Computed values

r2SCAN+U predicts that monoclinic MnNiLa₂O₆ has an isochoric heat capacity (50 K) of 31 J/(mol K), an isochoric heat capacity (100 K) of 84 J/(mol K), an isochoric heat capacity (200 K) of 161 J/(mol K), an isochoric heat capacity (298 K) of 199 J/(mol K), an isochoric heat capacity (600 K) of 234 J/(mol K) and an isochoric heat capacity (1000 K) of 244 J/(mol K).
r2SCAN predicts that BaSr4O5 (C2/m) has an isochoric heat capacity (50 K) of 54 J/(mol K), an isochoric heat capacity (100 K) of 133 J/(mol K), an isochoric heat capacity (200 K) of 203 J/(mol K), an isochoric heat capacity (298 K) of 226 J/(mol K), an isochoric heat capacity (600 K) of 243 J/(mol K) and an isochoric heat capacity (1000 K) of 247 J/(mol K).
r2SCAN+U predicts that orthorhombic NiCu₂F₅ (Cmcm) has an isochoric heat capacity (50 K) of 42.4 J/(mol K), an isochoric heat capacity (100 K) of 96.8 J/(mol K), an isochoric heat capacity (200 K) of 154.4 J/(mol K), an isochoric heat capacity (298 K) of 176.0 J/(mol K), an isochoric heat capacity (600 K) of 192.8 J/(mol K) and an isochoric heat capacity (1000 K) of 196.8 J/(mol K).
r2SCAN+rVV10 gives MgGa2Te4 (P-42m) an isochoric heat capacity (50 K) of 74.2 J/(mol K), an isochoric heat capacity (100 K) of 124.6 J/(mol K), an isochoric heat capacity (200 K) of 158.2 J/(mol K), an isochoric heat capacity (298 K) of 166.6 J/(mol K), an isochoric heat capacity (600 K) of 172.2 J/(mol K) and an isochoric heat capacity (1000 K) of 173.6 J/(mol K).
r2SCAN+U gives monoclinic FeMn₂BaSi₂O₉ (C2) an isochoric heat capacity (50 K) of 44 J/(mol K), an isochoric heat capacity (100 K) of 114 J/(mol K), an isochoric heat capacity (200 K) of 213 J/(mol K), an isochoric heat capacity (298 K) of 268 J/(mol K), an isochoric heat capacity (600 K) of 336 J/(mol K) and an isochoric heat capacity (1000 K) of 358 J/(mol K).
r2SCAN predicts that orthorhombic SnZnAsP (I2₁2₁2₁) has an isochoric heat capacity (50 K) of 28.4 J/(mol K), an isochoric heat capacity (100 K) of 57.6 J/(mol K), an isochoric heat capacity (200 K) of 84.0 J/(mol K), an isochoric heat capacity (298 K) of 92.0 J/(mol K), an isochoric heat capacity (600 K) of 97.6 J/(mol K) and an isochoric heat capacity (1000 K) of 99.2 J/(mol K).
r2SCAN gives tetragonal LiGaSe₂O₆ (I4̄2d) an isochoric heat capacity (50 K) of 30 J/(mol K), an isochoric heat capacity (100 K) of 78 J/(mol K), an isochoric heat capacity (200 K) of 145 J/(mol K), an isochoric heat capacity (298 K) of 184 J/(mol K), an isochoric heat capacity (600 K) of 228 J/(mol K) and an isochoric heat capacity (1000 K) of 241 J/(mol K).
r2SCAN predicts that ScTi2N2 (Immm) has an isochoric heat capacity (50 K) of 5.5 J/(mol K), an isochoric heat capacity (100 K) of 30.0 J/(mol K), an isochoric heat capacity (200 K) of 72.5 J/(mol K), an isochoric heat capacity (298 K) of 95.0 J/(mol K), an isochoric heat capacity (600 K) of 116.0 J/(mol K) and an isochoric heat capacity (1000 K) of 121.5 J/(mol K).
r2SCAN gives cubic Na₃SbS₃ (P2₁3) an isochoric heat capacity (50 K) of 60.9 J/(mol K), an isochoric heat capacity (100 K) of 116.9 J/(mol K), an isochoric heat capacity (200 K) of 154.7 J/(mol K), an isochoric heat capacity (298 K) of 164.5 J/(mol K), an isochoric heat capacity (600 K) of 172.2 J/(mol K) and an isochoric heat capacity (1000 K) of 173.6 J/(mol K).
r2SCAN predicts that orthorhombic SmOF (Pnma) has an isochoric heat capacity (50 K) of 12.9 J/(mol K), an isochoric heat capacity (100 K) of 31.8 J/(mol K), an isochoric heat capacity (200 K) of 53.7 J/(mol K), an isochoric heat capacity (298 K) of 63.3 J/(mol K), an isochoric heat capacity (600 K) of 71.4 J/(mol K) and an isochoric heat capacity (1000 K) of 73.5 J/(mol K).
r2SCAN+U gives monoclinic MoMnLaCaO₆ (Pc) an isochoric heat capacity (50 K) of 34 J/(mol K), an isochoric heat capacity (100 K) of 92 J/(mol K), an isochoric heat capacity (200 K) of 168 J/(mol K), an isochoric heat capacity (298 K) of 203 J/(mol K), an isochoric heat capacity (600 K) of 236 J/(mol K) and an isochoric heat capacity (1000 K) of 244 J/(mol K).
r2SCAN+U gives monoclinic Ti₃LaO₇ (P2₁/m) an isochoric heat capacity (50 K) of 26 J/(mol K), an isochoric heat capacity (100 K) of 79 J/(mol K), an isochoric heat capacity (200 K) of 165 J/(mol K), an isochoric heat capacity (298 K) of 210 J/(mol K), an isochoric heat capacity (600 K) of 255 J/(mol K) and an isochoric heat capacity (1000 K) of 267 J/(mol K).
r2SCAN+U+rVV10 gives VBr3 (P-1) an isochoric heat capacity (50 K) of 38.8 J/(mol K), an isochoric heat capacity (100 K) of 69.6 J/(mol K), an isochoric heat capacity (200 K) of 89.6 J/(mol K), an isochoric heat capacity (298 K) of 94.8 J/(mol K), an isochoric heat capacity (600 K) of 98.4 J/(mol K) and an isochoric heat capacity (1000 K) of 99.2 J/(mol K). Measurements on VBr3 (R-3) find a heat capacity of 101.65 J/(mol K) (298 K).
r2SCAN+rVV10 predicts that rhombohedral Ga₂MgSe₄ (R3̄m) has an isochoric heat capacity (50 K) of 54.6 J/(mol K), an isochoric heat capacity (100 K) of 109.9 J/(mol K), an isochoric heat capacity (200 K) of 151.9 J/(mol K), an isochoric heat capacity (298 K) of 163.8 J/(mol K), an isochoric heat capacity (600 K) of 171.5 J/(mol K) and an isochoric heat capacity (1000 K) of 173.6 J/(mol K).
r2SCAN+rVV10 gives orthorhombic BiSeBr (Pnma) an isochoric heat capacity (50 K) of 40.2 J/(mol K), an isochoric heat capacity (100 K) of 61.2 J/(mol K), an isochoric heat capacity (200 K) of 70.8 J/(mol K), an isochoric heat capacity (298 K) of 72.9 J/(mol K), an isochoric heat capacity (600 K) of 74.4 J/(mol K) and an isochoric heat capacity (1000 K) of 74.7 J/(mol K).
r2SCAN+U predicts that monoclinic V₂GaO₅ (C2/c) has an isochoric heat capacity (50 K) of 18.4 J/(mol K), an isochoric heat capacity (100 K) of 56.8 J/(mol K), an isochoric heat capacity (200 K) of 116.0 J/(mol K), an isochoric heat capacity (298 K) of 148.0 J/(mol K), an isochoric heat capacity (600 K) of 182.4 J/(mol K) and an isochoric heat capacity (1000 K) of 192.8 J/(mol K).
r2SCAN predicts that γ-TaON has an isochoric heat capacity (50 K) of 9.0 J/(mol K), an isochoric heat capacity (100 K) of 24.3 J/(mol K), an isochoric heat capacity (200 K) of 44.7 J/(mol K), an isochoric heat capacity (298 K) of 55.5 J/(mol K), an isochoric heat capacity (600 K) of 68.1 J/(mol K) and an isochoric heat capacity (1000 K) of 72.3 J/(mol K).
r2SCAN gives α-MoB an isochoric heat capacity (50 K) of 2.8 J/(mol K), an isochoric heat capacity (100 K) of 12.8 J/(mol K), an isochoric heat capacity (200 K) of 27.8 J/(mol K), an isochoric heat capacity (298 K) of 36.4 J/(mol K), an isochoric heat capacity (600 K) of 45.8 J/(mol K) and an isochoric heat capacity (1000 K) of 48.2 J/(mol K). Experimentally, it has a heat capacity of 39.4 J/(mol K) (polycrystal, 298.16 K, drop calorimetry).
r2SCAN+U predicts that rhombohedral IrNi₂CuO₆ (R3) has an isochoric heat capacity (50 K) of 20 J/(mol K), an isochoric heat capacity (100 K) of 69 J/(mol K), an isochoric heat capacity (200 K) of 151 J/(mol K), an isochoric heat capacity (298 K) of 193 J/(mol K), an isochoric heat capacity (600 K) of 233 J/(mol K) and an isochoric heat capacity (1000 K) of 243 J/(mol K).
r2SCAN gives YBO2Se (Cmc21) an isochoric heat capacity (50 K) of 24.5 J/(mol K), an isochoric heat capacity (100 K) of 51.5 J/(mol K), an isochoric heat capacity (200 K) of 75.0 J/(mol K), an isochoric heat capacity (298 K) of 87.5 J/(mol K), an isochoric heat capacity (600 K) of 107.5 J/(mol K) and an isochoric heat capacity (1000 K) of 117.0 J/(mol K).
r2SCAN+U gives cubic VInF₃ (Pm3̄m) an isochoric heat capacity (50 K) of 44.0 J/(mol K), an isochoric heat capacity (100 K) of 75.0 J/(mol K), an isochoric heat capacity (200 K) of 102.5 J/(mol K), an isochoric heat capacity (298 K) of 112.5 J/(mol K), an isochoric heat capacity (600 K) of 121.5 J/(mol K) and an isochoric heat capacity (1000 K) of 123.5 J/(mol K).
r2SCAN+rVV10 predicts that monoclinic Ba₂CN₂Cl₂ (C2/m) has an isochoric heat capacity (50 K) of 51.1 J/(mol K), an isochoric heat capacity (100 K) of 98.0 J/(mol K), an isochoric heat capacity (200 K) of 130.2 J/(mol K), an isochoric heat capacity (298 K) of 142.8 J/(mol K), an isochoric heat capacity (600 K) of 158.9 J/(mol K) and an isochoric heat capacity (1000 K) of 166.6 J/(mol K).
r2SCAN predicts that monoclinic Bi₂Se₃O₁₀ (C2/c) has an isochoric heat capacity (50 K) of 81 J/(mol K), an isochoric heat capacity (100 K) of 154 J/(mol K), an isochoric heat capacity (200 K) of 240 J/(mol K), an isochoric heat capacity (298 K) of 288 J/(mol K), an isochoric heat capacity (600 K) of 345 J/(mol K) and an isochoric heat capacity (1000 K) of 363 J/(mol K).
r2SCAN gives tetragonal UCs₂O₄ (I4/mmm) an isochoric heat capacity (50 K) of 53.9 J/(mol K), an isochoric heat capacity (100 K) of 95.2 J/(mol K), an isochoric heat capacity (200 K) of 135.1 J/(mol K), an isochoric heat capacity (298 K) of 151.9 J/(mol K), an isochoric heat capacity (600 K) of 168.0 J/(mol K) and an isochoric heat capacity (1000 K) of 172.2 J/(mol K). In experiments on it, the heat capacity is 152.7 J/(mol K) (298.15 K, calorimetry).
r2SCAN gives orthorhombic FeB₂ (Pnma) an isochoric heat capacity (50 K) of 0.9 J/(mol K), an isochoric heat capacity (100 K) of 8.1 J/(mol K), an isochoric heat capacity (200 K) of 31.2 J/(mol K), an isochoric heat capacity (298 K) of 47.1 J/(mol K), an isochoric heat capacity (600 K) of 65.7 J/(mol K) and an isochoric heat capacity (1000 K) of 71.4 J/(mol K).
r2SCAN gives cubic Al₄Pt₁₃Y₆ (Im3̄m) an isochoric heat capacity (50 K) of 218 J/(mol K), an isochoric heat capacity (100 K) of 402 J/(mol K), an isochoric heat capacity (200 K) of 513 J/(mol K), an isochoric heat capacity (298 K) of 545 J/(mol K), an isochoric heat capacity (600 K) of 566 J/(mol K) and an isochoric heat capacity (1000 K) of 570 J/(mol K).
r2SCAN+U gives monoclinic CeSrI₄ (C2/c) an isochoric heat capacity (50 K) of 99.6 J/(mol K), an isochoric heat capacity (100 K) of 133.8 J/(mol K), an isochoric heat capacity (200 K) of 145.2 J/(mol K), an isochoric heat capacity (298 K) of 147.6 J/(mol K), an isochoric heat capacity (600 K) of 149.4 J/(mol K) and an isochoric heat capacity (1000 K) of 149.4 J/(mol K).
r2SCAN predicts that tetragonal TiLaKO₄ (P4/nmm) has an isochoric heat capacity (50 K) of 26.6 J/(mol K), an isochoric heat capacity (100 K) of 68.6 J/(mol K), an isochoric heat capacity (200 K) of 118.3 J/(mol K), an isochoric heat capacity (298 K) of 142.1 J/(mol K), an isochoric heat capacity (600 K) of 164.5 J/(mol K) and an isochoric heat capacity (1000 K) of 170.8 J/(mol K).
r2SCAN gives trigonal Mg₂SiO₄ (P3̄m1) an isochoric heat capacity (50 K) of 6.3 J/(mol K), an isochoric heat capacity (100 K) of 32.2 J/(mol K), an isochoric heat capacity (200 K) of 84.0 J/(mol K), an isochoric heat capacity (298 K) of 116.2 J/(mol K), an isochoric heat capacity (600 K) of 154.7 J/(mol K) and an isochoric heat capacity (1000 K) of 166.6 J/(mol K). Experiment gives Mg2SiO4 (Pnma) a heat capacity of 118.5 J/(mol K) (298.15 K, evaluated table of thermochemical data).
r2SCAN predicts that tetragonal Fe₂MgSr₄O₆S₂ (P4̄m2) has an isochoric heat capacity (50 K) of 58 J/(mol K), an isochoric heat capacity (100 K) of 164 J/(mol K), an isochoric heat capacity (200 K) of 274 J/(mol K), an isochoric heat capacity (298 K) of 320 J/(mol K), an isochoric heat capacity (600 K) of 358 J/(mol K) and an isochoric heat capacity (1000 K) of 369 J/(mol K).
r2SCAN predicts that cubic Ni₃CoSi₈ (Pm3̄m) has an isochoric heat capacity (50 K) of 20 J/(mol K), an isochoric heat capacity (100 K) of 90 J/(mol K), an isochoric heat capacity (200 K) of 204 J/(mol K), an isochoric heat capacity (298 K) of 250 J/(mol K), an isochoric heat capacity (600 K) of 286 J/(mol K) and an isochoric heat capacity (1000 K) of 294 J/(mol K).
r2SCAN gives HfZrO4 (Cmmm) an isochoric heat capacity (50 K) of 16.8 J/(mol K), an isochoric heat capacity (100 K) of 46.8 J/(mol K), an isochoric heat capacity (200 K) of 91.8 J/(mol K), an isochoric heat capacity (298 K) of 115.8 J/(mol K), an isochoric heat capacity (600 K) of 139.2 J/(mol K) and an isochoric heat capacity (1000 K) of 145.8 J/(mol K).